formula; space group; case; theory; result; measured
cubic perovskite PbSnO3; -; P = 6 GPa; GW (G0W0 from PBE); theoretical energy band gap 2.77 eV; PbSnO3 (Fd-3m) at ambient pressure: band gap = 2.8 eV (powder, UV-vis diffuse reflectance)
Li2ZrN2; P-3m1; under biaxial strain of +1.6% in the (0001) plane; MACE-MPA-0 (machine-learned potential); atomic volume 10.6 Å³ per atom; -